Task: estimate the r2SCAN+rVV10 result for Ag(001) on NbO(110) (niobium monoxide structure).
Answer: work of separation 2.11 J/m2, metal–substrate work of adhesion W_a (not exceeding 2σ_metal) 2.11 J/m2, θ_c 51 deg and film–substrate separation 2.09 Å

Task: estimate the PET-MAD-S 1.6 (machine-learned potential) result for MoTe2 (P21/m) (remark: doubtful: it includes the strain energy of another functional's geometry).
Answer: heat of formation -0.29 eV per atom
Measurements on it find a formation enthalpy of -84 kJ/mol (powder, 298.15 K, quoted from O'Hare and Hope).

Task: estimate the r2SCAN meta-GGA result for ordered Mg2Ge0.5Si0.5 (R-3m).
Answer: lattice contribution to the thermal conductivity at room temperature, maximized over direction (Boltzmann equation, r2SCAN functional) 7.14 W m-1 K-1

Task: estimate the r2SCAN meta-GGA result for Ir3HfSc2Ge3 (Amm2).
Answer: shortest Ir–Ge distance 2.53 Å, shortest Sc–Ge distance 2.77 Å and shortest Hf–Ge distance 2.79 Å

Task: estimate the r2SCAN+rVV10 shifted to the HSE06 gap result for Tl3La2HoSe6 (C2/m).
Answer: long-wavelength refractive index 2.68, clamped-ion dielectric permittivity ε(∞) 7.21, n(589 nm) 2.93, birefringence in the long-wavelength limit 0.039, birefringence Δn at 589 nm 0.051 and absorption threshold for vertical transitions at α = 1 μm⁻¹ 2.86 eV

Q: What does HSE06 hybrid DFT give for Te substituting for As (4-fold site) in Ca2AgCu4As3 (C222) (1 in 9)?
A: The ΔE_sub is -0.17 eV.

Task: estimate the r2SCAN+U+rVV10 result for VLiCsCl6 (P312).
Answer: magnetization M 0.11 Bohr magnetons per atom

Q: What does r2SCAN+rVV10 give for InLaBa2Te5 (Cmc21)?
A: The E above hull is 0.0 meV/atom, the cohesive energy per atom is 4.26 eV per atom, the density ρ is 5.75 g cm⁻³ and the formation enthalpy with spin-orbit coupling is -1.603 eV per atom.

Q: What does r2SCAN with HSE06 band edges give for Ba on C's site in 4H-SiC (P63mc) (site 2b at 1/3 2/3 0.44) (remark: further charges may be stable)?
A: The emission bandwidth at room temperature for hole capture by a center of charge +1 is 0.33 eV.

Task: estimate the r2SCAN+rVV10 result for PuNpCsCl6 (C2/c).
Answer: E above hull 93 meV/atom, cohesive energy per atom 4.28 eV per atom, density ρ 4.14 g cm⁻³ and formation enthalpy with spin-orbit coupling -2.295 eV per atom

Task: estimate the GGA-PBEsol result for Ti2Ba3O7 (Fmm2) (P = 5 GPa).
Answer: lowest q = 0 optical phonon frequency ν_opt (minus sign if imaginary) 67.91 cm^-1, one-third of the trace of the high-frequency dielectric tensor 5.733 and orientationally averaged refractive index in the long-wavelength limit 2.394

Task: estimate the HSE06 hybrid DFT result for C(O)-W(In) in cubic In2O3 (remark: C_O–W_In(+7) has rearranged away from the named sites; the host may rearrange around C_O–W_In(+7); C_O–W_In(+7) may not be converged; a level of C_O–W_In may be missing).
Answer: total magnetic moment in charge state +7 0 μB

Q: What does r2SCAN+U give for FeBiSr2O6 (P21/c)?
A: The calculated electronic band gap is 1.15 eV.

Task: estimate the r2SCAN meta-GGA result for ZnAgAmP2 (P3m1).
Answer: saturation magnetization 0.72 T and spin polarization at the Fermi level 79 %

Q: What does r2SCAN meta-GGA give for CuMg2La (Cmcm)?
A: The elastic shear modulus is 27.3 GPa, the elastic modulus (E) is 69.1 GPa, the ν is 0.26, the density ρ is 4.45 g cm⁻³, the bulk modulus B is 48.5 GPa and the universal elastic anisotropy (A_U) is 0.71.

Q: What does HSE06 hybrid DFT give for MnCa2S3 (Pnma)?
A: The calculated electronic band gap is 3.04 eV.

Q: What does r2SCAN+rVV10 give for BaYAuTe3 (P21/m)?
A: The EFG tensor eigenvalue V_zz for Ba is 3.20 ×10²¹ V/m², the EFG asymmetry parameter η at the Ba site is 0.66, the Ba quadrupolar coupling magnitude is 18.3 MHz, the highest Ba NQR frequency is 9.76 MHz, the EFG tensor eigenvalue V_zz for Y is -2.15 ×10²¹ V/m² and the EFG asymmetry parameter η at the Y site is 0.51.

Task: estimate the r2SCAN meta-GGA result for Y2Ni12P7 (P-3).
Answer: unscreened free-electron (Drude) plasma energy 2.48 eV, unscreened plasma energy (minimum over polarisation directions) 1.86 eV, lowest bulk plasmon energy 19.90 eV, Q_LSP (−ε′/ε″) at 633 nm 0.07, fraction of incident sunlight absorbed by an opaque specimen 46 % and light transmittance τ_v of a 10 nm layer 32 %

Q: What does GGA-PBEsol give for BaSrAg2Ge6 (Amm2)?
A: The density of states N(E) averaged over approximately E_F ± 0.4 eV is 0.284 states/eV per atom, the highest zone-center phonon frequency of the computed cell is 210.0 cm^-1 and the mixing enthalpy with respect to I4mm SrAgGe3 and I4mm BaAgGe3 is 0.971 meV/atom.

Task: estimate the r2SCAN meta-GGA result for In3O4F (Cc).
Answer: second-order elastic constant C44 53.6 GPa, second-order elastic constant C55 50.0 GPa, second-order elastic constant C66 50.6 GPa, second-order elastic constant C15 24.0 GPa, second-order elastic constant C25 4.4 GPa and second-order elastic constant C35 -15.0 GPa

Q: What does r2SCAN+rVV10 give for tetragonal Na3PS4 (P-421c)?
A: The cell volume per atom is 20.7 Å3/atom.
Measurements on Na3PS4 (P-421c) find a volume of 21.44 Å³/atom (300 K, diffraction).

Q: What does PBEsol+SOC give for PtCu3 (Pm-3m)?
A: The density of states N(E) averaged over approximately E_F ± 0.2 eV is 0.501 states/eV per atom and the average electron speed at the Fermi level is 5.225 10⁵ m/s.

Q: What does r2SCAN meta-GGA give for MgRhP (P-62m)?
A: The D(E_F) is 0.25 per eV per atom.

Q: What does r2SCAN meta-GGA give for tetragonal PbTeO3 (absolute temperature 300 K)?
A: The a-axis lattice thermal conductivity is 0.70 W m-1 K-1, the κ_lat (b axis) is 0.70 W m-1 K-1 and the κ_L along c is 0.76 W m-1 K-1.